The ionization energy is 566 kJ/mol for terbium, 1170 kJ/mol for xenon, 864 kJ/mol for platinum and 709 kJ/mol for tin.